Simulation summary

| Formula | Space group | Case | Method | Remark | WF [eV] | experiment |
|---|---|---|---|---|---|---|
| La2Zr3Si4 (100) surface | P2_1/c | - | r²SCAN | - | 3.86 | - |
| BaRh2Ge2 | I4/mmm | (101) surface, 3.9 Å film | HISS | - | 4.34 | - |
| CaHf3N4 (10-12) surface | P6_3/mmc | - | PBEsol | - | 3.15 | - |
| HfTiC (101) surface | C2/m | - | r²SCAN | - | 3.79 | - |
| LaRu3B2 (11-21) surface | P6/mmm | LaRu2B2-terminated, with Ru beneath | r²SCAN | - | 3.26 | - |
| Mg6Si2N | Fm-3m | (100) surface, ending in Mg4N over Mg2Si2 | r²SCAN | - | 3.42 | - |
| BaPt3Si | P4mm | (110) surface | r²SCAN | - | 3.76 | - |
| Zr2Ni6Cu (130) surface | C2/m | no spin | r²SCAN | - | 4.25 | - |
| WMo3 | R-3m | (10-11) surface, ending in WMo over 2 Mo | r²SCAN | - | 4.21 | - |
| WTaAs3 (100) surface | C2/m | 16.6 Å film | r²SCAN | - | 4.95 | - |
| La6Sn2Si (011) surface | Amm2 | Sn-terminated, with La beneath | r²SCAN | - | 3.29 | - |
| Nb3Mo4 (10-10) surface | R-3m | - | r²SCAN | - | 3.89 | - |
| Hf4CN3 (11-20) surface | P-3m1 | 7.9 Å film | HSE06 | - | 3.87 | - |
| NiAu | - | (001)-oriented slab, about 14 Å thick, with Ag for the outermost Au | optB86b-vdW | - | 4.47 | - |
| ErZnAsSe (001) surface | P4/nmm | - | r²SCAN | - | 3.45 | - |
| MgNi2In | - | (10-10)-oriented slab, about 11 Å thick (on the ordered crystal's own axes) | r²SCAN | - | 4.49 | - |
| Ca2Cu2Ga | - | (100)-oriented slab, about 8 Å thick | AM05 | - | 2.62 | - |
| CaLaMgZn (100) surface | P4mm | CaLa-terminated, with MgZn beneath | r²SCAN | - | 2.76 | - |
| YGaGe (11-20) surface | P3m1 | 10.3 Å film | LDA | doubtful: the cell's symmetry or starting geometry may have kept it from a lower structure | 4.27 | - |
| beta-iron disilicide (001) surface | - | terminated by 2 Si, with 2 Fe beneath | r²SCAN | - | 4.83 | FeSi2 (Cmce): work function 4.7 eV (film, ultraviolet photoelectron spectroscopy) |
| Sc2AgZn (111) surface | Fm-3m | - | r²SCAN | - | 3.17 | - |
| PtTe5 (001) surface | P2_1/m | - | r2SCAN+rVV10 | - | 5.26 | - |
| gamma-Au5Zn8 (100) surface | - | Au-terminated, with 2 Zn beneath | r²SCAN | - | 4.62 | - |
| SrCu3O4 (001) surface | P4/mmm | terminated by half a plane of Sr, with Cu3O4 beneath | r²SCAN | - | 2.06 | - |